Task: estimate the DFT (r2SCAN) result for IrAgCu2 (P3m1).
Answer: ab-plane ρ × λ 6.698 10⁻¹⁶ Ω m² and ρ × λ parallel to the c axis 12.99 10⁻¹⁶ Ω m²

In the lab, RbI (Fm-3m) shows a band gap of 6.1 eV (rocksalt).
Q: What does HSE06@PBE give for B1 RbI?
A: The calculated band gap is 4.83 eV.

Q: What does r2SCAN+rVV10 give for Sr4Ge4SeS7 (P21)?
A: The calculated band gap is 1.70 eV.

Task: estimate the PBEsol result for HfO2: monoclinic HfO2 with 1 Ag, 1 C, 1 O and 1 H added, in charge state +2, structure a72be4.
Answer: energy relative to the starting structure -4.07 eV